Calculations on monoclinic sodium yttrium oxide [C2/c, #15] with r2SCAN meta-GGA yield a Fröhlich polaron coupling constant for holes of 6.04 and an average LO phonon energy of 66 meV. With r2SCAN meta-GGA, we obtain for the (210) surface of orthorhombic NbSn [Pnma, #62] a surface energy per unit area of 0.90 J m⁻². Calculations on trigonal Rb2OsF6 [P-3m1, #164] with r2SCAN meta-GGA yield a me* (DOS) of 32 m0, an effective density of states at the conduction band edge at room temperature of 4.6e+21 per cm³, a ΔE to next CB (same spin) of 0.03 eV, a hole eff. mass of 17 m0, a valence band DOS mass of 19 m0 and a valence band effective density of states Nv at room temperature of 2.1e+21 per cm³. Calculations on rhombohedral UOBr [R-3m, #166] with r2SCAN+rVV10 yield an imaginary part of the dielectric constant due to interband transitions at 3 eV of 0.91 and an imaginary part of the dielectric constant due to interband transitions at 5 eV of 1.9. With r2SCAN+rVV10, we obtain for monoclinic CsPuGeTe3 [P2_1/m, #11] a μ0M of 0.25 T. Calculations on neutral interstitial H (H_{i}) in monoclinic Cd4HgZnTe6 [Cm, #8] (supercell size: 36 atoms, reference: pure elements) with DFT (PBEsol) (remark: doubtful) yield an energy of formation of 1.34 eV. Calculations on tetragonal Zr2MoPd [P4/mmm, #123] (keeping the Ti2MoPd lattice) with rev-vdW-DF2 yield a N(E) within ~0.2 eV of EF of 0.522 states/eV per atom and an average band velocity magnitude at EF of 3.551 10⁵ m/s. With DFT-LDA, we obtain for Al3BN2P2 [P-4m2] a lowest ω_opt(Γ) (< 0 if imaginary) of 168.8 cm⁻¹. Calculations on tetragonal TaPd5P [P4/mmm, #123] with r2SCAN meta-GGA yield an average Bader volume of Ta of 13.2 Å3, an average Bader volume of Pd of 16.0 Å3 and an average Bader volume of P of 13.4 Å3. Calculations on mobile electrons in monoclinic Bi2Sn4Se7 [C2/m, #12] with HSE06 + spin-orbit coupling yield a thermoelectric power at 900 K and a carrier density of 1e+18 cm⁻³ of -43 μV K⁻¹, a thermoelectric power at 900 K and a carrier density of 1e+19 cm⁻³ of -45 μV K⁻¹, a thermoelectric power at 900 K and a carrier density of 1e+20 cm⁻³ of -61 μV K⁻¹ and a thermoelectric power at 900 K and a carrier density of 1e+21 cm⁻³ of -58 μV K⁻¹. Calculations on tetragonal LaNiO2 [P4/mmm, #123] with r2SCAN+U yield a resistivity × MFP, worst axis of 532 ×10⁻¹⁶ Ω m². With HSE06 hybrid DFT, we obtain for tetragonal Sr2CuZnO4 [P4/mmm, #123] a volume per atom of 16.1 Å³/atom. With r2SCAN+rVV10, we obtain for 1T-TiSe2 [P-3m1] a volume expansion upon Mg insertion of 17.4 %, an average open-circuit voltage (OCV) for Mg insertion of 0.65 V, an avg. E_bind per interstitial Mg atom of 1.31 eV and an E_hull of the Mg-filled phase (that phase excluded from the hull) of 92 meV per atom. With r2SCAN+D3(BJ), we obtain for triclinic ordered ScClI1.5Br0.5 [P1, #1] a lowest ω_opt(Γ) (< 0 if imaginary) of 44.65 cm⁻¹. Calculations on Rb4Ac3ScS8 [R-3m] with r2SCAN+rVV10 yield a formation energy relative to the convex hull of 49 meV per atom, a cohesive energy (E_coh) of 4.82 eV atom⁻¹, a crystal density of 4.52 g/cm^3 and a ΔEf with SOC of -2.094 eV atom⁻¹. With r2SCAN meta-GGA, we obtain for aluminum nitride a volume per atom of 10.4 Å³/atom. Experimentally, it has a volume of 10.43 Å³/atom (diffraction). Calculations on La2MgZrO [P4/mmm] with r2SCAN meta-GGA yield a net magnetization of 0.00 μB/atom. Calculations on interstitial H (H_{i}) in cubic ordered Ga0.25Al0.75N [P-43m, #215] with r2SCAN with HSE06 band edges yield a (+1/-1) charge transition level above the VBM of 3.07 eV and a (+1/-1) charge transition level below the CBM of 1.56 eV. Calculations on rhombohedral Ga7P2As3Sb2 [R3m, #160] (keeping the In7P2As3Sb2 lattice) with r2SCAN meta-GGA (remark: without LO-TO splitting) yield an ω_max(Γ) of 281 cm⁻¹. With r2SCAN shifted to the HSE06 gap, we obtain for hexagonal YCd3P3 [P6_3/mmc, #194] a theoretical E_onset − Eg of 0.53 eV, a photon energy at which the direct absorption coefficient reaches 10 μm⁻¹ of 2.42 eV, an α at 589 nm (direct transitions only) of 4.2 per μm and an ideal solar conversion efficiency of a 0.5 micron thick PV cell without phonon-assisted absorption of 19.3 %. With r2SCAN meta-GGA, we obtain for orthorhombic LaPd5Sn2 [Immm, #71] a plasma frequency of 3.59 eV, a vF,rms of 3.99 ×10⁵ m/s, an interconnect figure of merit ρλ of 17.4 ×10⁻¹⁶ Ω m², a lowest plasma frequency ωp of 3.08 eV, a highest plasma frequency ωp in any direction of 3.91 eV and a best-axis ρλ of 14.0 ×10⁻¹⁶ Ω m². Calculations on orthorhombic Co4PtPdNi2 [Cmmm, #65] (under an applied pressure of 10 GPa) with EAM (force field) yield a bulk elastic modulus of 228 GPa. Calculations on rhombohedral Ca2AuN [R-3m, #166] with r2SCAN meta-GGA yield a hole eff. mass (ab plane) of 4.9 m0 and a mh* along c of 34 m0. With HSE06 hybrid DFT, we obtain for hexagonal InPbSb [P6_3mc, #186] (remark: without LO-TO splitting) an ω_max(Γ) of 119 cm⁻¹.